## La3MgCu2 (P4/mmm)
r2SCAN results
states at the Fermi level per eV per atom of its element (La 5d): 1.24
states at the Fermi level per eV per atom of its element (La 4f): 0.12
states at the Fermi level per eV per atom of its element (Cu 3d): 0.14

## Ca2PO3N (Pnma)
r2SCAN results
shear modulus: 48.8 GPa
Young's modulus: 126 GPa
Poisson ratio: 0.29
density: 3.33 g/cm³
hydrostatic bulk modulus: 100 GPa
universal anisotropy index: 0.61

## Mo2FeCo3 (P63/mmc)
r2SCAN results
formation energy: 0.07 eV/atom

## FeI2F2 (Cmmm)
r²SCAN+U+rVV10 results
volume: 22.1 Å³/atom

## TaWO4 (Cm), ultrathin sheet, 1-layer slab
r²SCAN+D3(BJ) results
cleavage energy: 0.43 J/m2

## Sc2Mg (Cmcm)
r2SCAN results
permittivity at 633 nm (ε1): -6.2
permittivity at 633 nm (ε2): 20

## B20 PtAl (P213)
r2SCAN results
unscreened plasma energy of free electrons: 2.91 eV
lowest plasmon: 21.34 eV
sunlight absorbed by an opaque piece: 45 %
daylight through a 10 nm film: 25 %
mean interband ε2 from 800 to 2500 nm: 26

## TiPdSn (P-4m2), (100) slab
PBEsol results
surface energy: 1.77 J/m2

## Ba2LaNbO6 (C2/m), -3% strain applied along the [010] axis
HSE06 results
volume: 15.8 Å³/atom
experimental value: unstrained Ba2LaNbO6 (C2/m): volume 16.10 Å³/atom (diffraction)

## Au2CdSiS2Se2 (C2)
mBJ results
hole mass (harmonic mean over directions): 0.853 m_e

## ZrCu2Ni2Ga (Imm2), (001) in-plane biaxial strain of +1%
LDA results
density of states within about 0.2 eV of the Fermi level: 0.714 states/eV per atom

## MnTiN2 (P2/c)
SCAN results
largest atomic moment: 3.90 μB
magnetisation: 0.00 T
size of the spin polarisation at Fermi level: 0.00 %
lead of parallel spins over the best other order: -65 meV per magnetic atom

## V4SbS8 (F-43m)
r2SCAN results
sizes of spin moments (with spin-orbit coupling, V): 1.67 μB
net spin moment (with spin-orbit coupling): 7.24 μB per formula unit

## In3AlN3Sb (P3m1)
rMS-RPBEl results
remark: doubtful: it includes the strain energy of another functional's geometry
formation energy: -0.03 eV/atom

## ordered Ba0.5Sr0.5O2 (C2/m), at 16 GPa
PBEsol+D3(BJ) results
calculated band gap: 2.24 eV

## ScC (Pnma)
r2SCAN results
root-mean-square Fermi velocity: 2.49 10⁵ m/s
plasma frequency along a: 1.76 eV
plasma frequency along b: 2.29 eV
plasma frequency along c: 1.43 eV